According to r²SCAN, BaCr2As2 (space group I4/mmm) has a theoretical band gap of 0.0 eV. As measured, it has a band gap of 0 eV (a metal, no gap).
According to LDA, wurtzite InN (space group P63mc) (-1.6% biaxial strain in the (0001) plane) has a theoretical band gap of 0.0 eV. In experiments on unstrained InN (P63mc), the band gap is 0.7 eV (approximate).
At the HSEsol level, a 2D sheet of Bi2SbAsSe3Te3 shows a theoretical band gap of 1.1 eV.
According to GW (G0W0 from r²SCAN), NaNbO3 (space group R3c) (start: r²SCAN) has a theoretical band gap of 4.6 eV. Experiment gives NaNbO3 (Pbcm) an optical gap of 3.5 eV (at an unstated temperature, by electron energy-loss spectroscopy, on a polycrystal).
At the PBE0@PBE level, ordered Cd0.5Zn0.5S (space group P3m1) ((10-10) in-plane biaxial strain of -2.4%) shows a theoretical band gap of 2.9 eV.
At the r²SCAN level, Zr3NiO (space group Cmcm) shows a theoretical band gap of 0.0 eV.
According to r²SCAN+rVV10, CrCl2 (space group Pnnm) has a theoretical band gap of 1.3 eV.
According to GW (G0W0 from r²SCAN), KNO2 (space group Imm2) has a theoretical band gap of 7.4 eV.
At the r²SCAN+rVV10 level, Sr2NbO4 (space group Pbam) shows a theoretical band gap of 0.6 eV.
According to r²SCAN+rVV10, Cs2UO4 (space group I4/mmm) has a theoretical band gap of 2.0 eV.
According to HSE, Pb2SeBr2 (space group P-3m1) has a theoretical band gap of 2.0 eV.
At the HSE06@PBE level, GaBNP (space group P3m1) ((0001) in-plane biaxial strain of +2.4%) shows a theoretical band gap of 1.2 eV.
At the HSE level, LiCuTe (space group R-3m) shows a theoretical band gap of 2.3 eV.
According to HSE, Na3P7 (space group R3c) has a theoretical band gap of 2.5 eV.
At the r²SCAN+rVV10 level, RbYCl3 (space group P63/mmc) shows a theoretical band gap of 0.0 eV.
At the HSE level, LiMoS2 (space group P-1) shows a theoretical band gap of 1.6 eV.